Q: What does DFT (PBEsol) give for Cs$_{4}$HF$_{3}$ (space group Pm$\bar{3}$m, No. 221)?
A: The mean electronic relative permittivity is 2.681, the mean linear thermal expansion coefficient at 300 K is 38.38 10⁻⁶/K, the mean Grüneisen parameter at 300 K is 1.742, the heat capacity at constant pressure at 300 K is 194.56 J/(mol K), the entropy at 298.15 K is 351.20 J/(mol K) and the long-wavelength refractive index (mean over directions) is 1.637.

In the lab, LiI (Fm-3m) shows a linear thermal expansion coefficient of 59.4 10⁻⁶/K (300 K), a heat capacity of 51 J/(mol K) (298.15 K, evaluated compilation), a standard entropy of 86.78 J/(mol K) (298.15 K) and a refractive index of 1.96 (298 K, Eu-activated). In the lab, LiI (NaCl structure, Fm-3m) shows a Grüneisen parameter of 2.19 (from thermal data). In the lab, LiI (phase not stated) shows an electronic permittivity of 3.8 (from n squared).
Task: estimate the DFT (PBEsol) result for zincblende lithium iodide (LiI).
Answer: mean electronic relative permittivity 3.290, mean linear thermal expansion coefficient at 300 K 19.57 10⁻⁶/K, mean Grüneisen parameter at 300 K 0.789, heat capacity at constant pressure at 300 K 46.82 J/(mol K), entropy at 298.15 K 82.20 J/(mol K) and long-wavelength refractive index (mean over directions) 1.814

Q: What does DFT (PBEsol) give for Rb$_{6}$TeSe$_{2}$ (space group Immm, No. 71)?
A: The mean electronic relative permittivity is 3.459, the mean linear thermal expansion coefficient at 300 K is 28.60 10⁻⁶/K, the mean Grüneisen parameter at 300 K is 1.347, the heat capacity at constant pressure at 300 K is 229.77 J/(mol K), the entropy at 298.15 K is 479.16 J/(mol K) and the long-wavelength refractive index (mean over directions) is 1.860.

Task: estimate the DFT (PBEsol) result for K4Li4Te3S (space group I4mm).
Answer: mean electronic relative permittivity 4.406, mean linear thermal expansion coefficient at 300 K 31.50 10⁻⁶/K, mean Grüneisen parameter at 300 K 1.381, heat capacity at constant pressure at 300 K 290.3 J/(mol K), entropy at 298.15 K 437.9 J/(mol K) and long-wavelength refractive index (mean over directions) 2.099

Q: What does DFT (PBEsol) give for ordered Li$_{2}$Se$_{0.25}$S$_{0.75}$ (space group Pm$\bar{3}$m, No. 221)?
A: The mean electronic relative permittivity is 4.092, the mean linear thermal expansion coefficient at 300 K is 22.38 10⁻⁶/K, the mean Grüneisen parameter at 300 K is 1.221, the heat capacity at constant pressure at 300 K is 64.65 J/(mol K), the entropy at 298.15 K is 63.03 J/(mol K) and the long-wavelength refractive index (mean over directions) is 2.023.

Task: estimate the DFT (PBEsol) result for Ca6AsP2I3 (space group C2/m).
Answer: mean electronic relative permittivity 6.368, mean linear thermal expansion coefficient at 300 K 18.95 10⁻⁶/K, mean Grüneisen parameter at 300 K 1.487, heat capacity at constant pressure at 300 K 291.6 J/(mol K), entropy at 298.15 K 448.6 J/(mol K) and long-wavelength refractive index (mean over directions) 2.523

Q: What does DFT (PBEsol) give for BaPb3F8 (space group Pm-3m)?
A: The mean electronic relative permittivity is 3.133, the heat capacity at constant pressure at 300 K is 299.6 J/(mol K), the entropy at 298.15 K is 430.9 J/(mol K), the long-wavelength refractive index (mean over directions) is 1.770 and the birefringence (extraordinary less ordinary index) is 0.000.

Q: What does DFT (PBEsol) give for ordered Na$_{1.75}$Li$_{0.25}$S (space group P$\bar{4}$3m, No. 215)?
A: The mean electronic relative permittivity is 3.590, the mean linear thermal expansion coefficient at 300 K is 26.90 10⁻⁶/K, the heat capacity at constant pressure at 300 K is 72.39 J/(mol K), the entropy at 298.15 K is 92.79 J/(mol K), the long-wavelength refractive index (mean over directions) is 1.895 and the birefringence (extraordinary less ordinary index) is 0.000.

Task: estimate the DFT (PBEsol) result for ordered Sn$_{0.75}$Si$_{0.25}$O$_{2}$ (space group Immm, No. 71).
Answer: mean electronic relative permittivity 4.364, mean linear thermal expansion coefficient at 300 K 4.660 10⁻⁶/K, mean Grüneisen parameter at 300 K 1.031, heat capacity at constant pressure at 300 K 54.21 J/(mol K), entropy at 298.15 K 49.11 J/(mol K) and long-wavelength refractive index (mean over directions) 2.089

Q: What does DFT (PBEsol) give for BaSr3Cl8 (space group Pm-3m)?
A: The mean electronic relative permittivity is 3.029, the mean linear thermal expansion coefficient at 300 K is 22.82 10⁻⁶/K, the mean Grüneisen parameter at 300 K is 1.808, the heat capacity at constant pressure at 300 K is 299.3 J/(mol K), the entropy at 298.15 K is 464.9 J/(mol K) and the long-wavelength refractive index (mean over directions) is 1.740.

Q: What does DFT (PBEsol) give for ordered BaSe$_{0.75}$S$_{0.25}$ (space group Pm$\bar{3}$m, No. 221)?
A: The mean electronic relative permittivity is 5.391, the mean linear thermal expansion coefficient at 300 K is 14.07 10⁻⁶/K, the mean Grüneisen parameter at 300 K is 1.499, the heat capacity at constant pressure at 300 K is 49.68 J/(mol K), the entropy at 298.15 K is 88.40 J/(mol K) and the long-wavelength refractive index (mean over directions) is 2.322.

Task: estimate the DFT (PBEsol) result for ordered K$_{0.5}$Na$_{1.5}$O (space group Pn$\bar{3}$m, No. 224).
Answer: mean electronic relative permittivity 3.357, mean linear thermal expansion coefficient at 300 K 33.05 10⁻⁶/K, mean Grüneisen parameter at 300 K 1.774, heat capacity at constant pressure at 300 K 72.27 J/(mol K), entropy at 298.15 K 89.19 J/(mol K) and long-wavelength refractive index (mean over directions) 1.832